Task: estimate the HSE06 hybrid DFT result for Na2ZnO2 [R-3m].
Answer: volume 15 Å³ per atom

Task: estimate the r2SCAN meta-GGA result for rhombohedral Na4Sc3PaSe8 [R-3m, no. 166].
Answer: volume 24 Å³ per atom

Task: estimate the r2SCAN meta-GGA result for tetragonal ordered YIr2Ge0.5Si1.5 [P-4m2, no. 115].
Answer: volume 17 Å³ per atom

Task: estimate the r2SCAN meta-GGA result for hexagonal Mn4CuAlC2 [P-6m2, no. 187].
Answer: volume 11 Å³ per atom

Q: What does DFT (PBEsol) give for tetragonal Pd4Se [P-421c, no. 114] (under biaxial strain of -1% in the (001) plane)?
A: The volume is 15 Å³ per atom.

Q: What does r2SCAN+U+rVV10 give for gamma-FeO(OH) [Cmc21]?
A: The volume is 9 Å³ per atom.
Experimentally, it has a volume of 9.32 Å³/atom (diffraction).

Task: estimate the r2SCAN+U result for monoclinic plutonium(IV) selenite [P21/c, no. 14].
Answer: volume 15 Å³ per atom

Q: What does r2SCAN meta-GGA give for Pu2N2F [C2/m]?
A: The volume is 15 Å³ per atom.

Q: What does r2SCAN meta-GGA give for monoclinic ScRhAu4 [C2/m, no. 12]?
A: The volume is 17 Å³ per atom.

Q: What does r2SCAN meta-GGA give for HfMo [Pm-3m]?
A: The volume is 18 Å³ per atom.

Q: What does HISS+SOC give for tetragonal Pd6AuCu [P4/mmm, no. 123]?
A: The volume is 15 Å³ per atom.

Task: estimate the r2SCAN+rVV10 result for orthorhombic CsFePuSe3 [Cmcm, no. 63].
Answer: volume 30 Å³ per atom